Simulation summary

| Formula | Space group | Case | Theory | Remark | Result | experimental value |
|---|---|---|---|---|---|---|
| rhombohedral K₂PbSe₂O₈ | #166 | - | HSE06 hybrid DFT | - | maximum zone-centre phonon frequency ω_max of the modelled cell 932.1 1/cm | - |
| hexagonal CrV₂WN₄ | #187 | -1.5% strain applied along the [0001] axis | PET-OMat-S (machine-learned potential) | - | V/N 8.9 Å3/atom | - |
| NiAs-type magnesium telluride | #194 | Teᵢ defect | DD-RSH-CAM | further charges may be stable | (2+/0) CTL above the VBM 0.15 eV; (2+/0) CTL below the CBM 1.52 eV | - |
| α-FASI | #38 | - | r2SCAN meta-GGA | - | hydrostatic pressure coefficient of the energy gap -568 meV/GPa; theoretical band gap volume deformation potential 6.36 eV; theoretical volume deformation potential of the minimum direct band gap 6.36 eV; bulk modulus of elasticity 11.2 GPa | - |
| triclinic AgZn₃GaS₅ | #1 | Ag_Zn defect, Wyckoff position 1a (0.01, 0.79, 0.41) | r2SCAN with HSE06 band edges | further charges may be stable | no. of unpaired electrons for defect charge 0 1; no. of unpaired electrons for defect charge -1 0.00 | - |
| tetragonal Mn₄FeSiB₂ | #140 | - | r2SCAN meta-GGA | - | total magnetic moment per atom 1.40 μ_B/atom | saturation moment per atom = 0.8759 μB (polycrystal, 5 K, SQUID magnetometry) |
| monoclinic CaNb₄O₈ (101) | #8 | - | r2SCAN meta-GGA | - | surface energy γ 0.87 J/m2 | - |
| eta′-Cu₆Sn₅ | - | - | DFT-LDA | - | formation energy -0.04 eV atom⁻¹ | formation enthalpy = -77.4 kJ/mol (η', 298 K) |
| anorpiment (arsenious sulfide) | - | Mg_As defect, 2i site, fractional coordinates 0.06, 0.14, 0.33, growth regime where this defect forms most readily | r2SCAN+rVV10 with HSE06 band edges | - | E_form (EF at midgap) 1.43 eV | - |
| SiTe | Cmc21 | at 300 K | r2SCAN+rVV10 | - | phonon frequency at which cumulative κ_lat reaches 50% of the total 57 1/cm; phonon frequency at which cumulative κ_lat reaches 90% of the total 212 1/cm | - |
| orthorhombic La₂SnS₅ | #55 | Mg_La defect | HSE06 hybrid DFT | - | (0/-) CTL above the VBM 0.01 eV; (0/-) CTL below the CBM 0.58 eV | - |
| cubic K₂HfPoO₆ | #225 | Ta_Hf defect, 1 out of 4 | HSE06 hybrid DFT | - | theoretical max. energy gap near EF 1.646 eV; theoretical occupied-unoccupied gap 0.000 eV | - |